Na2MgZrTe4 [P2/m, No. 10] / r²SCAN / calculated lowest direct bandgap: 0.421 eV
ScGeTaO6 [P42nm] / r²SCAN / absolute value of eQV_zz/h at the germanium nucleus: 15.5 MHz / highest nuclear quadrupole resonance frequency of germanium: 2.53 MHz / Vzz at the Ta nucleus: -12.7 ×10²¹ V/m² / asymmetry parameter η of the Ta EFG tensor: 0.55 / absolute value of eQV_zz/h at the tantalum nucleus: 971 MHz / highest nuclear quadrupole resonance frequency of tantalum: 201 MHz
Ge2P2Se6 [Pc] / r²SCAN / r2SCAN gap without SOC: 1.76 eV
junction between Cd0.125Zn0.875O and Mg0.1875Cd0.125Zn0.6875O, pseudomorphic on Cd0.125Zn0.875O(0001) / HSE06 + spin-orbit coupling (remark: this method failed a lab check: barrier for holes) / VBM of the first layer relative to the second layer: 0.158 eV
ordered Cd0.5Hg0.5S0.25Te0.75 [Cm, No. 8] / r²SCAN / cell volume per atom: 32.8 Å^3/atom
C4H5BrN2S [Pca21, No. 29] / r2SCAN+rVV10 / energy above the ground-state hull: 215 meV/atom / cohesive energy (E_coh): 4.47 eV per atom / density ρ: 1.94 g/cm3
RbCuPu2Se4 [Cmcm, No. 63] / r2SCAN+rVV10 shifted to the HSE06 gap / calculated absorption onset energy minus bandgap: 0.03 eV / α_direct at λ = 589 nm: 21 per μm / theoretical maximum power conversion efficiency of a 0.5 μm thick solar cell from direct absorption: 32.4 %
LiCa2SiN3 [P21/c, No. 14], calculated at 600 K / r²SCAN / phonon frequency below which 50% of the heat is carried: 68 1/cm / phonon frequency below which 90% of the heat is carried: 311 1/cm
La2Ir4CuP3 [P-4m2, No. 115] / r²SCAN / DOS at the Fermi level: 0.31 per eV per atom
Y2NiRh4As3 [P-4m2, No. 115] / r²SCAN / shortest Rh–As bond length: 2.35 Å / shortest Ni–Rh bond length: 2.42 Å / shortest Y–Rh bond length: 3.13 Å
AgCuIn2Te4 [I-4, No. 82], P = 3 GPa / PBEsol (remark: without LO-TO splitting) / ω_max(Γ): 195 1/cm
MgZnS2 [Cm, No. 8] / r²SCAN / ε_inf: 4.52 / ionic dielectric constant ε_ion: 2.86 / n: 2.13 / Δn: 0.027 / below-bandgap Fresnel reflectance: 0.130 / electronic part of the polarisability (αel): 10.9 Å³ per formula unit
Al2Ga2SnSb2Te [C2, No. 5] / r²SCAN / average nearest-neighbor distance around Ga (CN = 4): 2.683 Å / average nearest-neighbor distance around Al (CN = 4): 2.683 Å
Na3Ga(HPO4)(PO4)(OH) [C2/m, No. 12] / r²SCAN / F_vib(50 K): 108 meV/atom / F_vib(100 K): 106 meV/atom / F_vib(200 K): 98 meV/atom / F_vib(298 K): 83 meV/atom / F_vib(600 K): 7 meV/atom / F_vib(1000 K): -143 meV/atom
Ba4Cu [I4/m] / r²SCAN / net magnetic moment μ: 0.00 μB per atom
La3YO [Pm-3m, No. 221] / mBEEF (remark: doubtful) / DOS near EF (about ±0.2 eV): 0.803 states/eV per atom
ordered CsK0.5Rb0.5PtC2 [Cm, No. 8], biaxial ε∥ = -2%, (010) plane / r²SCAN / cell volume per atom: 26.7 Å^3/atom
filled skutterudite YFe4P12 / r²SCAN / K0: 166 GPa [measured: bulk modulus = 144 GPa (synchrotron powder XRD in diamond anvil cell to 10 GPa)]
ordered CdSnSb0.5P1.5 [C2, No. 5], Ni incorporated on the Sn sublattice / r2SCAN+rVV10 with HSE06 band edges / N_unpaired (q = 0): 2 / N_unpaired (q = -1): 3
Pt3Cu12Au [P4/mmm, No. 123] / r²SCAN / Re(ε) at 633 nm: -12 / ε″(633 nm): 18
Cs2AgRhF6 [Fm-3m, No. 225] / r²SCAN (remark: doubtful) / mh* (harmonic average over directions): 6.966 mₑ
Mg2ZnO3 [I4/mmm], +0.8% uniaxial strain along [001] / PBEsol / E_strained − E_unstrained: 0.301 meV/atom / uniaxial stress (tension positive): 1.665 GPa
AgAlSe2 (103) covered by CuInSe2 (103), lattice match 2 / HSE06 (remark: not checked against measurements) / VBM of the film relative to the substrate: 0.69 eV / CBM of the film relative to the substrate: -0.89 eV
K2Cu3Se2Br [R-3m, No. 166] / r2SCAN+rVV10 / modulus of rigidity: 11 GPa / Young modulus: 29 GPa